Calculated properties

## NpBr₄ (C2/m)
r2SCAN+rVV10 results
spontaneous magnetization: 0.21 T

## V₂Ga₂Al₇ (C2/m)
r2SCAN results
volume dependence of the magnetic moment, ∂ln m/∂ln V: 12.7
bulk modulus under hydrostatic loading: 103 GPa

## Ba₈RhIn₂ (C2/m)
r2SCAN results
elastic stiffness C11: 14.1 GPa
elastic stiffness C12: 9.3 GPa
elastic stiffness C13: 6.8 GPa
elastic stiffness C22: 22.3 GPa
elastic stiffness C23: 8.1 GPa
elastic stiffness C33: 12.5 GPa

## SnGe₄C (I4̄m2), at 1 GPa
r2SCAN results
DOS near EF (about ±0.2 eV): 0.166 states/eV per atom

## cubic GaAs, interstitial Ti (Tiᵢ)
r2SCAN with HSE06 band edges results
remark: further charges may be stable
ZPL energy for electron capture by the +2 charge state: 0.91 eV
Franck–Condon relaxation energy on electron trapping by the +2 charge state: 0.11 eV
average phonon energy for electron capture in charge state +2: 25 meV
lower bound to the Huang-Rhys S factor for electron capture at a centre in charge state +2: 4.3
classical ΔEb for nonradiative electron capture at charge +2: 1.48 eV
emission peak energy for radiative electron capture in charge state +2: 0.80 eV

## NaTl₅Br₆ (C2/m)
r2SCAN+rVV10 results
ΔE(VB1–VB2): 0.15 eV

## WMoSSe₃ (P2/m), Bi-on-Se substitution (BiSe) (site 3 of 3), 1 in 12
optB86b-vdW results
remark: doubtful: the moment doesn't fit the electron count, so bands are partly filled on this k-mesh
total spin magnetic moment of the cell: 0.751 μB
largest local magnetic moment (spin contribution): 0.138 μB

## Mg6InGa2 (Immm)
r2SCAN results
In 5s contribution to N(EF) in states per eV per In atom: 0.079
In 5p contribution to N(EF) in states per eV per In atom: 0.43
Ga 4s contribution to N(EF) in states per eV per Ga atom: 0.064
Ga 4p contribution to N(EF) in states per eV per Ga atom: 0.55

## ZrSi (Pnma)
r2SCAN results
average volume per atom: 17.6 Å3/atom
observed: ZrSi (Cmcm): volume = 17.49 Å³/atom (diffraction)

## InMo₆S₈ Chevrel phase, (101̄1) surface, outermost layer half a layer of In, subsurface S
r2SCAN results
scalar surface stress ½ Tr f (positive if tensile): 0.0 N/m

## amorphous Hf58Al42 oxynitride with 7% N
r2SCAN+rVV10 results
remark: a learned potential made the glass
optical dielectric constant: 4.02
static dielectric constant: 16.6

## Bi2Cu2Se5 (P-3m1)
r2SCAN+rVV10 results
formation enthalpy: -0.27 eV/atom